Calculated properties

Compound; Symmetry; Case; observed; Method; Remark; Result
BiMnFeAmO6; P21; -; -; r2SCAN+U; -; volume 12 Å³ per atom
Zn2Co3; R-3m, #166; -; -; r2SCAN; -; "ε″ (interband, 3 eV) 16; ε″ (interband, 5 eV) 8.4"
AgPO3 (silver metaphosphate); P21/c, #14; -; -; r2SCAN; -; ΔHf -1.7 eV/atom
monoclinic zirconia; -; Zr-site Ta complexed with an O interstitial (Ta_Zr–O_i); -; PBE0; Ta_Zr–O_i(+1) is lower with its parts further apart; "charge-state transition level (2+/+) referenced to the VBM 1.38 eV; charge-state transition level (+/-) referenced to the VBM 2.53 eV"
GaSc5; Cmmm, #65; -; -; r2SCAN; -; product of resistivity and electron mean free path along the least favourable axis 62.8 ×10⁻¹⁶ Ω m²
Ag2Te; P4/nmm; no spin; Ag2Te (P21/c): volume 22.61 Å³/atom (diffraction); r2SCAN+rVV10; -; volume 22 Å³ per atom
Mo2Si; I4/mcm, #140; -; -; r2SCAN; -; resistivity ρ at 300 K 35 uOhm cm
monoclinic arsenic telluride; -; -; band gap 1.0 eV (298 K); DD-r2SCANH; -; calculated E_gap 0.6 eV